LiAg2PSe4 [I-42m, No. 121]; r²SCAN+D4; atomic volume: 24 Å3/atom
HfMoO4 [Cmmm]; r2SCAN meta-GGA; atomic volume: 12 Å3/atom
ZrCu3Al2 [P6/mmm, No. 191]; r2SCAN meta-GGA; atomic volume: 15 Å3/atom
ZnIn2SnO6 [Ibca, No. 73]; r2SCAN meta-GGA; atomic volume: 12 Å3/atom
ScVB4 [P6/mmm, No. 191]; OFR2; atomic volume: 9 Å3/atom
NiZnC6N6 [Fm-3m, No. 225]; MACE-MPA-0 (machine-learned potential); atomic volume: 20 Å3/atom
Zr6CN2 [P-31m]; r2SCAN meta-GGA; atomic volume: 17 Å3/atom
MgTe [P4_2/mnm, No. 136], under 4 GPa; r2SCAN meta-GGA; atomic volume: 25 Å3/atom [measured: MgTe (P63mc) at ambient pressure: volume = 33.00 Å³/atom (diffraction)]
AgRuF5 [C2/c, No. 15]; r2SCAN meta-GGA; atomic volume: 15 Å3/atom
WNi4 [I4/m]; DFT (PBEsol); atomic volume: 11 Å3/atom [measured: volume = 11.67 Å³/atom (diffraction)]
Ga8N7Sb [I-42m]; r2SCAN meta-GGA; atomic volume: 13 Å3/atom
ScNiGa [P-62m, No. 189]; DFT (PBEsol); atomic volume: 15 Å3/atom
Co2Pd [I4/mmm]; r2SCAN meta-GGA; atomic volume: 13 Å3/atom
K2PuTa2O7 [I4/mmm, No. 139]; r2SCAN meta-GGA; atomic volume: 14 Å3/atom
NiCo2Ga3 [P4/mmm, No. 123]; PET-OMat-S (machine-learned potential); atomic volume: 12 Å3/atom
Nb5Ir [Cmmm]; r2SCAN meta-GGA; atomic volume: 17 Å3/atom
Zn2PCl2 [C2/m, No. 12]; DFT (PBEsol); atomic volume: 20 Å3/atom
RaN [C2/m, No. 12]; r²SCAN+rVV10; atomic volume: 26 Å3/atom
Mg2Y2Rh4SnSi3 [C2/m, No. 12]; DFT (PBEsol); atomic volume: 17 Å3/atom
Mo2Ni3Si Laves phase; r2SCAN meta-GGA; atomic volume: 12 Å3/atom
C6H4BrNO [P2_1, No. 4], under 8 GPa; r²SCAN+D3(BJ); atomic volume: 9 Å3/atom [measured: C6H4BrNO (P21) at ambient pressure: volume = 11.84 Å³/atom (100 K, diffraction)]
Sr2CuGe3 [Fmmm]; r2SCAN meta-GGA; atomic volume: 24 Å3/atom
wolframite InNbO4; r²SCAN+rVV10; atomic volume: 12 Å3/atom [measured: volume = 11.96 Å³/atom (diffraction)]
Cu2MgI4 [Cmmm, No. 65]; DFT (PBEsol); atomic volume: 27 Å3/atom
TiVBr6 [P-31m, No. 162]; optPBE-vdW; atomic volume: 30 Å3/atom
InGa2AlO6 [R3, No. 146]; r²SCAN+rVV10; atomic volume: 10 Å3/atom
zinc-blende SnGe, under 1 GPa; DFT (PBEsol); atomic volume: 28 Å3/atom
Hf2Ga [I4/mcm, No. 140]; r2SCAN meta-GGA; atomic volume: 19 Å3/atom [measured: volume = 19.74 Å³/atom (diffraction)]
Hf4Ge6SbTe [Amm2]; r²SCAN+rVV10; atomic volume: 19 Å3/atom
InGaAl2P4 [Amm2, No. 38]; GFN1-xTB (tight binding); atomic volume: 23 Å3/atom
ScZrN2 [P4/mmm, No. 123], uniaxial [110] strain of -1.5%; HSE06 hybrid DFT; atomic volume: 11 Å3/atom
TaGa2Ge2 [Pn-3m, No. 224]; r2SCAN meta-GGA; atomic volume: 21 Å3/atom